First-principles data

Within DFT-PBE, RbAsF6 (rubidium hexafluoroarsenate) in No. 148 is found to have a formation energy of -2.4 eV/atom.

NbRbB2O6 in No. 31 was studied in an independent-particle absorption spectrum (r²SCAN, shifted to HSE06's gap), where its birefringence at 589 nm equals 0.031, its refractive index at 589 nm equals 1.79 and its calculated height of the onset of absorption above the band gap equals 0.64 eV. Experiment gives NbRbB2O6 (phase not stated) a refractive index of 1.757 (at 589 nm, least principal value).

Within EAM (force field), intermetallic TaTiMo2 in No. 10 is found to have a lowest optical phonon at the zone centre (negative if imaginary) of 104.2 cm⁻¹.

Within DFT-r2SCAN, Cu2TiTe3 in Imm2 is found to have a density of 5.68 g/cm³, an energy above competing phases of 162 meV/atom and a cohesive energy of 3.54 eV/atom.

Within DFT-PBEsol, osbornite (titanium mononitride) (uniaxial strain ε = +2.4% along [111]) is found to have a volume of 9 Å³/atom. As measured, unstrained TiN (Fm-3m) has a volume of 9.49 Å³/atom (diffraction).

magnesium vanadium nitride (Mg2VN3) in No. 9 was studied in DFT-r2SCAN, where its calculated least direct gap equals 2.64 eV.

hafnium copper silicide (HfCuSi) in No. 62 was studied in r²SCAN, from the optical spectrum, where its plasma energy of the free electrons equals 3.34 eV.

Within DFT-PBE, vanadium iron boride (VFe2B) in No. 225 is found to have a volume of 10 Å³/atom.

Ca2BeAs2 in Ibam (temperature: 300) was studied in Boltzmann equation in PET-MAD, on a structure that the potential relaxed and DFT didn't, where its mean lattice thermal conductivity at 300 K by the Boltzmann equation in a learned potential equals 4.13 W/(m K), its lattice thermal conductivity in its best direction at 300 K by the Boltzmann equation in a learned potential equals 4.46 W/(m K), its lattice thermal conductivity in its worst direction at 300 K by the Boltzmann equation in a learned potential equals 3.53 W/(m K), its ratio of the best direction's lattice thermal conductivity to the worst's at 300 K by the Boltzmann equation in a learned potential equals 1.27, its mean lattice thermal conductivity with one isotope of each element at 300 K by the Boltzmann equation in a learned potential equals 4.17 W/(m K) and its mean width of the phonons, as a share of their frequency, at 300 K by the Boltzmann equation in a learned potential equals 1.0 %.

intermetallic Li3LaBi2 in No. 164 was studied in DFT-r2SCAN, where its harmonic heat capacity per volume at 298 K by r2SCAN equals 1.56 MJ/(m³·K).

intermetallic Pd2CoGa in No. 139 (double counting: fixed, kelvin: 600) was studied in PBEsol+DMFT at 600 K with a fixed double counting, where its magnetic ions' share of the states at the poorer edge of the gap by DMFT, taken as 0 if there is no gap or a wide band sets it equals 0.0 % and its mean lasting moment of the Co atoms by DMFT equals 1.8 μB.

Sb2Se2S in No. 11 was studied in r²SCAN, of the electrons alone, at long wavelengths, where its refractive index equals 3.327 and its birefringence equals 0.894.